| compound | symmetry | case | theory | remark | result | lab value |
|---|---|---|---|---|---|---|
| CaSnTeO6 | P312 | at 300 K | r2SCAN meta-GGA | - | median speed (heat carriers along the best direction) 2.6 km/s; median lifetime (heat carriers along the best direction) 13 ps | - |
| Mg3Ta2O8 | C2/c | (110) surface, ending in 2 O over Mg | r2SCAN meta-GGA | - | surface energy 0.88 J/m² | - |
| La2ScPd4Sb3 | P-4m2 | - | r2SCAN meta-GGA | - | quadrupole coupling size (Sc) 8.54 MHz; highest NQR line (Sc) 1.83 MHz | - |
| P-4m2 AlInP2(112) [zincblende (110)] on P-4m2 CdZnTe2(100) [zincblende (110)] | - | - | r2SCAN+rVV10 | - | work of separation 0.47 J/m²; shortest distance across 2.49 Å; interface dipole 0.12 eV | - |
| B3 zinc(II) oxide | - | -2.4% uniaxial strain along [001] | Tersoff (force field) | - | volume 11.7 Å³ per atom | unstrained ZnO (P63mc): volume = 11.90 Å³/atom (293 K, diffraction) |
| NpPbNaBr<sub>6</sub> | P-31c | - | r2SCAN+rVV10 | - | sizes of spin moments (with spin-orbit coupling, Np) 3.63 μB; net spin moment (with spin-orbit coupling) 3.88 μB per formula unit | - |
| witherite (barium carbonate) | Pnma | Y at the Ba position (Y<sub>Ba</sub>) | HSE06 hybrid DFT | - | transition level above valence band (+1/-1) 4.78 eV; transition level below conduction band (+1/-1) 1.49 eV | - |
| CdZnMgS<sub>3</sub> | P1 | - | r2SCAN meta-GGA | - | lowest optical phonon at the zone centre (negative if imaginary) 54.78 cm⁻¹; mean electronic relative permittivity 4.815; long-wavelength refractive index (mean over directions) 2.194 | - |
| CuPdTa<sub>3</sub> | I4mm | (103)-oriented surface, terminated by a half-occupied layer of Ta over Cu and, on the other side, terminated by a half-occupied layer of Ta over Ta, Ta and Pd | r2SCAN meta-GGA | - | mean surface energy 2.65 J/m²; mean tensile surface stress averaged over directions 2.1 N/m | - |
| Ti<sub>5</sub>Ge<sub>3</sub> | P6<sub>3</sub>/mcm | Ru at the Ge position (Ru<sub>Ge</sub>), 1 in 12 | r2SCAN meta-GGA | - | lattice constant a 7.543 Å; lattice constant c 5.206 Å; mean distance from the doped site to its 11 nearest neighbours 2.717 Å; change in volume per atom 0.009 % | - |
| chalcopyrite AGS | - | Co at the Ga position (Co<sub>Ga</sub>), in the growth that favours it most | r2SCAN with HSE06 band edges | - | formation energy with Fermi level at valence band top (charge +2) 0.77 eV; formation energy with Fermi level at valence band top (charge +1) 0.90 eV; formation energy with Fermi level at valence band top (charge 0) 0.67 eV; formation energy with Fermi level at valence band top (charge -1) 1.56 eV; formation energy with Fermi level at valence band top (charge -2) 4.46 eV | - |
| ZrInAgS<sub>4</sub> | Imma | - | r2SCAN meta-GGA | without LO-TO splitting | highest zone-center phonon 355 cm⁻¹ | - |